Simulation summary

r2SCAN meta-GGA run on InGaO3 [C2/c] finished: volume per atom = 12 Å3/atom [measured: InGaO3 (P63/mmc): volume 11.42 Å³/atom (diffraction)]
r2SCAN meta-GGA run on monoclinic ZrTiIr₂As₂ [#6] finished: computed smallest direct band-gap energy Eg,dir = 0.89 eV, computed band gap with SOC = 0.73 eV
r2SCAN meta-GGA run on tetragonal PdPtIn₂ [#123] finished: DOS at the Fermi level = 0.32 per eV per atom
r2SCAN+rVV10 run on CuGaI3Br [P1] finished: first-neighbor distance r(Ga–Br) = 2.38 Å, first-neighbor distance r(Cu–Br) = 2.47 Å, first-neighbor distance r(Ga–I) = 2.57 Å
r2SCAN+rVV10 run on tetragonal Ba₂RuCuN [#123] finished: plasma energy ħω_p = 4.08 eV, root mean square (RMS) electron velocity on the Fermi surface = 6.11 ×10⁵ m/s, bulk resistivity × electron mean free path = 19.1 ×10⁻¹⁶ Ω m², min. plasma freq. = 2.46 eV, maximum Drude plasma frequency = 6.14 eV, electrical resistivity times electron mean free path (ρ·λ) for transport along the best axis = 9.16 ×10⁻¹⁶ Ω m²
r2SCAN meta-GGA run on monoclinic Cs₂Rb₃PuO₆ [#12] finished: absolute local spin moment on Pu including SOC = 1.11 μB, spin contribution to the total magnetic moment with SOC = 0.96 μB per formula unit
r2SCAN+rVV10 run on Fm-3m BaO(100)/I4₁/a BaWO₄(001) junction finished: ideal work of separation = 0.697 J/m², shortest nearest-neighbor distance across the interface = 2.71 Å, potential step due to the interface dipole = -1.41 eV
r2SCAN meta-GGA run on trigonal PdPt₂Be₃ [#164] finished: electronic density of states N(EF) with SO coupling = 0.40 per eV per atom
HSE06 hybrid DFT run on monoclinic Cs₂CdSnTeSe₃ [#8] (remark: doubtful) finished: average electron effective mass = 0.28 m_0
r2SCAN meta-GGA run on CeHf7O16 [P1] (remark: signs depend on the cell's orientation) finished: piezoelectric constant d11 = 2.8 pC/N, piezoelectric constant d12 = -5.5 pC/N, piezoelectric constant d13 = -1.6 pC/N, piezoelectric constant d14 = 1.0 pC/N, piezoelectric constant d15 = 3.7 pC/N, piezoelectric constant d16 = -1.0 pC/N
DFT (PBEsol) run on hexagonal Fe₃As [#194] finished: volume per atom = 11 Å3/atom
r2SCAN meta-GGA run on hexagonal RhCu₇ [#187], at 10 GPa finished: volume per atom = 12 Å3/atom
BEEF-vdW run on rhombohedral CdAl₄P₄Se [#160] finished: volume per atom = 22 Å3/atom
EAM (force field) run on orthorhombic TiPd₃Au₂ [#65] finished: volume per atom = 16 Å3/atom
r2SCAN+rVV10 with HSE06 band edges run on P6₃/mmc Lu(0001) deposited on P6₃/mmc MoS₂(0001) (remark: this method failed a lab check: a barrier's change between two metals on one substrate) finished: n-type Schottky barrier = 0.565 eV, p-type Schottky barrier = 0.881 eV
r2SCAN meta-GGA run on MgNi [P63/mmc] finished: reflection dip wavelength λ_dip = 460 nm, reflectance at the dip minimum = 42 %
r2SCAN+D3(BJ) run on triclinic Na₂La₄Ta₂S₁₁O [#1] finished: mean electronic dielectric constant ε∞ = 6.881, zero-frequency electronic refractive index (directional average) = 2.623
r2SCAN+rVV10 run on monoclinic C₇H₁₀F₆O₃ [#4] finished: 11 component of the elastic stiffness tensor in Voigt notation = 20.9 GPa, 12 component of the elastic stiffness tensor in Voigt notation = 4.8 GPa, 13 component of the elastic stiffness tensor in Voigt notation = 7.2 GPa, 22 component of the elastic stiffness tensor in Voigt notation = 17.2 GPa, 23 component of the elastic stiffness tensor in Voigt notation = 15.8 GPa, 33 component of the elastic stiffness tensor in Voigt notation = 29.4 GPa
r2SCAN meta-GGA run on tetragonal La₂Au₃GaAl₄ [#115] finished: color coordinate L* = 77, CIELAB a* (+ red, − green) = -3, b* (CIELAB color) = 0.00, C* (CIELAB color) = 3
r2SCAN+U run on AgCu2GeF8 [P-1] finished: plasma energy ħω_p = 0.41 eV, root mean square (RMS) electron velocity on the Fermi surface = 0.48 ×10⁵ m/s, bulk resistivity × electron mean free path = 150 ×10⁻¹⁶ Ω m², min. plasma freq. = 0.25 eV, maximum Drude plasma frequency = 0.49 eV, electrical resistivity times electron mean free path (ρ·λ) for transport along the best axis = 106 ×10⁻¹⁶ Ω m²
r2SCAN meta-GGA run on hexagonal Y₁₀Al₃Bi₃ [#189] finished: volume per atom = 28 Å3/atom
r2SCAN+rVV10 with HSE06 band edges run on Pnma GeSe(001) covered by Cmce Bi₂TeO₆(010) finished: VBO (Bi₂TeO₆ relative to GeSe) = -2.14 eV, CBO (Bi₂TeO₆ relative to GeSe) = -0.51 eV
r2SCAN meta-GGA run on rhombohedral Rb₂Zr₃OF₁₂ [#166], at 600 K finished: lattice thermal conductivity (kL) = 0.94 W m-1 K-1, isotopically pure κph = 0.94 W m-1 K-1, lattice thermal conductivity of a polycrystal with 100 nm grains = 0.92 W m-1 K-1, lattice contribution to the thermal diffusivity = 0.34 mm²/s, isochoric heat capacity Cv = 2.76 MJ/(m³ K), heat-capacity-weighted anharmonic linewidth-to-frequency ratio in percent = 7.4
DFT (PBEsol) run on monoclinic Sr₂RuCuZn₆ [#12], +3% biaxial strain in the (001) plane, other dimensions held finished: computed E_gap = 0.0 eV